Simulation summary

Calculations on monoclinic LaGaP in C2/m with r2SCAN+rVV10 yield a ρ × λ (worst axis) of 55.2 ×10⁻¹⁶ Ω m².
With r²SCAN, we obtain for hexagonal CaNi3Zn2 in P6/mmm a calculated bandgap of 0.00 eV.
Calculations on trigonal Mo3MnInSnC2 in P3m1 (1 + 1 superlattice) with PET-OMat-S (machine-learned potential) yield a polycrystalline shear modulus in the Voigt-Reuss-Hill approximation of 61.91 GPa, an E_Hill of 160.0 GPa, a second-order elastic constant C11 of 216.7 GPa, a second-order elastic constant C12 of 87.31 GPa, a second-order elastic constant C13 of 83.52 GPa and a second-order elastic constant C33 of 212.1 GPa.
Calculations on PbCdNiO4 in Imma with r2SCAN+U yield an antiferromagnetic ordering temperature of 15 K, a T_MFA of 21 K, a Curie–Weiss temperature of -21 K, a width of the magnon spectrum of 9.8 meV, a maximum magnon velocity of 3.7 km s⁻¹ and a slowest magnon speed of 1.6 km s⁻¹.
Calculations on tetragonal Mn6FeIr in P4/mmm with r²SCAN yield a color coordinate L* of 81, an a* coordinate in CIELAB color space of 0.00, a CIE 1976 b* coordinate of 2 and a C* value in CIELAB color space of 2.
With r2SCAN+rVV10, we obtain for orthorhombic NiHfSnS3 in Cmcm a mh* (∥ c) of 0.40 m0, an effective mass of holes in the b direction of 0.53 m0 and a mh* (∥ a) of 2.4 m0.
Calculations on holes in monoclinic CaMgSi2O6 in C2/c with r2SCAN with spin–orbit coupling (remark: The holes are so heavy that they may hop rather than move in bands, which the calculation assumes) yield a S at carrier concentration 1e+18 cm⁻³ and T = 600 K of 840 uV/K, a S at carrier concentration 1e+19 cm⁻³ and T = 600 K of 641 uV/K, a S at carrier concentration 1e+20 cm⁻³ and T = 600 K of 443 uV/K and a S at carrier concentration 1e+21 cm⁻³ and T = 600 K of 246 uV/K.
Calculations on tetragonal La2Ni4Al3Si in P-4m2 with GGA-PBEsol yield a N(E) within ~0.2 eV of EF of 0.746 states/eV per atom.
With r2SCAN+rVV10, we obtain for Rb2AgPa2Se6 in C2/m an electron density-of-states effective mass of 10 m0, a Nc at 300 K of 8.4e+20 per cm³, a ΔE to next CB (same spin) of 0.00 eV, a separation between the spin-up and spin-down conduction band minima of 0.27 eV, an effective hole mass for density of states calculations of 12 m0 and a valence band effective density of states Nv at 300 K of 1.1e+21 per cm³.
With HISS, we obtain for the orthorhombic SrGeOSe2 (100) surface in P212121 (7.0 Å film) a calculated bandgap of 3.72 eV. When bulk SrGeOSe2 (P212121) is measured, the band gap is 3.16 eV (UV-vis diffuse reflectance).
Calculations on orthorhombic CuMnVO4 in Cmcm with r2SCAN+U yield a stiffness coefficient c11 of 190 GPa, a stiffness coefficient c12 of 76.9 GPa, a stiffness coefficient c13 of 79.0 GPa, a stiffness coefficient c22 of 171 GPa, a stiffness coefficient c23 of 102 GPa and a stiffness coefficient c33 of 225 GPa.
With r2SCAN+rVV10, we obtain for tetragonal BaRhB in P4/nmm a total magnetic moment per atom of 0.00 μB per atom.
Calculations on MnRu3Si2 in P4/mmm with r²SCAN yield a Mn 3d partial density of states at the Fermi level per eV per Mn atom of 0.53, a Ru 4d partial density of states at the Fermi level per eV per Ru atom of 0.51 and a Si 3p partial density of states at the Fermi level per eV per Si atom of 0.10.
With r²SCAN, we obtain for tetragonal YMg4 in I4/m a bulk modulus B of 40 GPa.
With HSE, we obtain for monoclinic Zn2HfO4 in C2/m (remark: without LO-TO splitting) an ω_max(Γ) of 740 cm^-1.
With r²SCAN, we obtain for orthorhombic TiPTe in Immm a stiffness coefficient c44 of 42.1 GPa, a stiffness coefficient c55 of 98.8 GPa and a stiffness coefficient c66 of 49.6 GPa.